DFT results

r2SCAN gives Ti2PdPt (space group P4/mmm) a maximum local spin magnetic moment μ_spin within a sphere of 0.62 μ_B.

vdW-DF3-opt1 predicts that C3H12GaN (space group R3m) (at 8 GPa) (remark: doubtful) has a conduction-band effective mass of 1.53 mₑ.

r2SCAN predicts that Th2N2Se (space group P-3m1) has a V/N of 20.3 Å^3/atom.

r2SCAN+SOC predicts that AlGeTe (space group R-3m) (remark: The undoped crystal's own electrons and holes change the coefficient by 10 μV/K or more up to 10¹⁸ per cm³ at 900 K, and the second set's often at heavier doping and lower temperature too. Those values hang on the gap, and on giving electrons and holes the same relaxation time. r2SCAN usually makes a gap too narrow. HSE06 gives these bands a gap of 1.19 eV) has a 600 K thermoelectric power (TEP) without doping of -399 uV/K and a 900 K thermoelectric power (TEP) without doping of -236 uV/K.

r2SCAN gives Ga2GeS (space group I-42d) a calculated bandgap energy of 1.18 eV.

r2SCAN predicts that wolframite-type nickel(II) molybdate (space group P2/c) (biaxial ε∥ = -1%, (001) plane) (remark: not the ground state; without LO-TO splitting) has a highest Γ-point phonon frequency of 846 cm⁻¹. When unstrained NiMoO4 (P2/c) is measured, the highest zone-centre phonon is 852 cm⁻¹ (polycrystal, 295 K, Raman spectroscopy).

r2SCAN+rVV10 gives W2MoSe6 (space group P3m1) (remark: without LO-TO splitting) a highest Γ-point phonon frequency of 355 cm⁻¹.

r2SCAN predicts that SrLa6In5 (space group Immm) has a strontium 4d density of states at the Fermi energy per eV per strontium atom of 0.46, a lanthanum 5d density of states at the Fermi energy per eV per lanthanum atom of 0.98, a lanthanum 4f density of states at the Fermi energy per eV per lanthanum atom of 0.11, an indium 5s density of states at the Fermi energy per eV per indium atom of 0.037 and an indium 5p density of states at the Fermi energy per eV per indium atom of 0.50.

r2SCAN+rVV10 with HSE06 band edges predicts that the monoclinic HfSe3 (001)/cubic AlP (110) interface has a valence band step from AlP to HfSe3 of -0.49 eV and a conduction band step from AlP to HfSe3 of -1.93 eV.

PBEsol predicts that Rb2CuAuC4 (space group P4/mmm) (SL with (m, n) = (3, 3)) has an absorption edge at α = 10 μm⁻¹ of 2.120 eV, an optical reflectivity at a wavelength of 589 nm of 21.09 %, a refractive index at 589 nm of 2.604, a 589 nm extinction coefficient of 0.459, a refractive index at 193 nm of 1.588 and a 193 nm extinction coefficient of 0.425.

r2SCAN+U predicts that CuCrF6 (space group P-1) has a NN Cr–F separation of 1.80 Å and a NN Cu–F separation of 1.88 Å.

PBEsol predicts that CsRb3InHf2ZrSbO12 (space group P3m1) has a calculated direct band gap of 2.98 eV.

r2SCAN+rVV10 gives LaY2ScS6 (space group R3) a valence-band separation Ev1 − Ev2 of 0.04 eV.

HSE06 gives rhombohedral cesium lead trifluoride a calculated direct band gap of 4.78 eV, a calculated E_gap with SO coupling of 3.74 eV and a calculated Eg^dir (with SOC) of 3.77 eV.

r2SCAN+rVV10 predicts that cubic HfO2 (111) with a chalcopyrite AgAlTe2 (101) overlayer has a work per unit area to separate the interface into two free surfaces of 0.584 J/m2, a shortest film–substrate distance of 1.70 Å and an interfacial dipole of 0.730 eV.

r2SCAN with HSE06 band edges predicts that a substitutional Ho impurity at the Cu site in copper barium tin sulfide (BaCu2SnS4) (space group P3121) (remark: further charges may be stable) has a 0–0 transition energy for electron capture starting from charge state +1 of 1.05 eV, a Franck–Condon relaxation energy on electron trapping by the +1 charge state of 1.16 eV, a mean phonon energy ħω for electron capture at q = +1 of 11 meV, a lower bound on the electron–phonon coupling strength (Huang–Rhys S) for electron capture at defect charge +1 of 101.1 and a classical barrier for nonradiative electron capture in the +1 charge state of 0.00 eV.